vdW-DF3-opt2 run on RbInS2 [C2/c] finished: calculated direct gap Eg^dir = 2.06 eV
SevenNet-0 (machine-learned potential) run on LaAuAl [P-6m2] (remark: without LO-TO splitting) finished: top zone-centre optical mode = 228 1/cm
r2SCAN meta-GGA run on Y4FeSn [P-1] finished: zz component of the Fe electric-field-gradient tensor in its principal axis system = 1.20 ×10²¹ V/m², (Vxx − Vyy)/Vzz at the Fe site = 0.17, zz component of the Sn electric-field-gradient tensor in its principal axis system = 17.4 ×10²¹ V/m², (Vxx − Vyy)/Vzz at the Sn site = 0.23
HSEsol run on mullite-type PbAlO(BO3) finished: calculated Eg = 4.0 eV
HSE06 hybrid DFT run on NaLiCO3 [P1] finished: calculated direct gap Eg^dir = 6.65 eV, calculated band-gap energy (incl. SOC) = 6.65 eV
HISS+SOC run on TaTe4 [P4/mcc], uniaxially strained by +1.6% along [001], zero transverse strain finished: strain energy Es = 2.311 meV per atom, uniaxial stress (tension positive) = 1.609 GPa
r2SCAN+rVV10 run on amorphous tin gallium zinc silicon oxide (Ga/(Sn+Ga+Zn+Si) = 0.28, Zn/(Sn+Ga+Zn+Si) = 0.26, Si/(Sn+Ga+Zn+Si) = 0.12) (remark: a learned potential made the glass; this method failed its lab check; its conductivities tend to be low) finished: harmonic (Allen-Feldman) thermal conductivity at 600 K = 0.853 W/(m·K)
PET-OMat-S (machine-learned potential) run on Mg3NSb [Pm-3m] finished: V/N = 17 Å³ per atom
r2SCAN meta-GGA run on ZrZn3 [P6_3/mmc] (remark: metallic, and in good metals electrons carry most of the heat) finished: electronic heat conductivity λe at room temperature by the Wiedemann–Franz–Lorenz law = 22 W/(m·K), bulk-to-shear modulus ratio = 2.62, vl = 4.77 km s⁻¹, transverse wave speed cT = 2.40 km s⁻¹, Debye velocity = 2.69 km s⁻¹, Debye characteristic temperature = 317 K, minimum lattice thermal conductivity = 0.84 W/(m·K)
r2SCAN meta-GGA run on Y2PdPt3Ga2 [P3m1] finished: shortest Pt–Ga bond length = 2.59 Å, shortest Pd–Ga bond length = 2.64 Å, shortest Y–Pt bond length = 2.91 Å
r2SCAN+D3(BJ) run on PtNO2F6 [Cmmm], under an applied pressure of 6 GPa (remark: without LO-TO splitting) finished: top zone-centre optical mode = 2459 1/cm
r2SCAN meta-GGA run on Gd3WO6(BO3) [P63], (10-11) surface finished: surface energy = 1.1 J/m^2
r2SCAN+U+rVV10 run on CrOBr [Pmmn] finished: mean-field critical temperature = 116 K, TCW = 116 K, energy width of the spin-wave spectrum = 36 meV
r2SCAN meta-GGA run on Aurivillius-phase Bi2W2O9(010) [Pbcn], 2 O termination above 4 O, from the bulk band edges finished: surface EA = 4.7 eV
HSE06 hybrid DFT run on MgGeP2 [I-42d], Ge-on-Mg antisite defect (Ge_Mg) finished: double donor level (2+/1+) above Ev = 1.11 eV, double donor level (2+/1+) below Ec = 1.00 eV, donor level (1+/0) above Ev = 1.33 eV, donor level (1+/0) below Ec = 0.78 eV
HSE06+D3 run on BTe3O3F15 [P6_3/m], (0001) in-plane biaxial strain of -1.5% finished: V/N = 15 Å³ per atom [experiment: unstrained BTe3O3F15 (P63/m): volume = 15.40 Å³/atom (diffraction)]